Calculated properties

LaPt2GaGe (P4/nmm) by DFT-r2SCAN => electrons per atom (filled shells, Ga 4s) 1.1, band centre from the Fermi level (filled shells, Ga 4s) -6.63 eV, electrons per atom (filled shells, Ga 4p) 2.1, band centre from the Fermi level (filled shells, Ga 4p) -3.15 eV, electrons per atom (filled shells, Ge 4s) 1.4, band centre from the Fermi level (filled shells, Ge 4s) -9.31 eV
SnF₃(100) on top of lithium bromide (100) by r2SCAN+rVV10 with HSE06 band edges => valence offset (film less substrate) -1.15 eV, conduction offset (film less substrate) -3.31 eV
ordered BeAs₀.₅P₃.₅ (P1, triclinic) by DFT-PBEsol (remark: doubtful: the gap is so narrow that the bands may be inverted) => hole mass (harmonic mean over directions) 0.259 m_e
RbK₂InBr₄ (P2/m, monoclinic) by r2SCAN+rVV10 => elastic constant (C46) 7.5 GPa
Zr₄IrC₂ (Cmcm, orthorhombic) by DFT-r2SCAN => energy of formation -0.87 eV/atom
AgAu₂F₈ (P2₁/c, monoclinic) by DFT-r2SCAN => bulk over shear modulus 2.07, longitudinal sound speed 2.38 km/s, transverse sound speed 1.29 km/s, mean sound speed 1.44 km/s, Debye temperature 176 K, minimum lattice thermal conductivity 0.47 W/(m K)
ordered W₀.₅Mo₀.₅Al (P4mm, tetragonal) by DFT-r2SCAN => shear modulus 120 GPa, Young's modulus 298 GPa, Poisson ratio 0.24, density 9.07 g/cm³, hydrostatic bulk modulus 189 GPa, universal anisotropy index 0.26
La₂ZnPdO₆ (P2₁/c, monoclinic) by r2SCAN + SOC => undoped conductivity over relaxation time (best conducting, 900 K) 0.00052 ×10¹⁸ per Ω m s, undoped conductivity over relaxation time (second, 900 K) 0.00045 ×10¹⁸ per Ω m s, undoped conductivity over relaxation time (third, 900 K) 0.00043 ×10¹⁸ per Ω m s
RhUS3 (Pnma) by DFT-r2SCAN => mean Bader charge (Rh) 0.44 e, mean Bader charge (U) 2.08 e, mean Bader charge (S) -0.84 e
C₃H₁₂GaN (R3m, rhombohedral), 8 GPa by r2SCAN+D3(BJ) => volume 6.7 Å³/atom; vs expt.: C3H12GaN (R3m) at ambient pressure: volume 9.78 Å³/atom (150 K, diffraction)
Hf₆FeTe₂ (P6̄2m, hexagonal) by DFT-r2SCAN => elastic constant (C11) 214 GPa, elastic constant (C12) 98.8 GPa, elastic constant (C13) 81.2 GPa, elastic constant (C33) 202 GPa, elastic constant (C44) 86.3 GPa
NbRhPtZn (I-4m2) by DFT-r2SCAN => field gradient Vzz (Zn) 0.88 ×10²¹ V/m², field gradient's asymmetry (Zn) 0.00, quadrupole coupling size (Zn) 2.58 MHz, highest NQR line (Zn) 0.774 MHz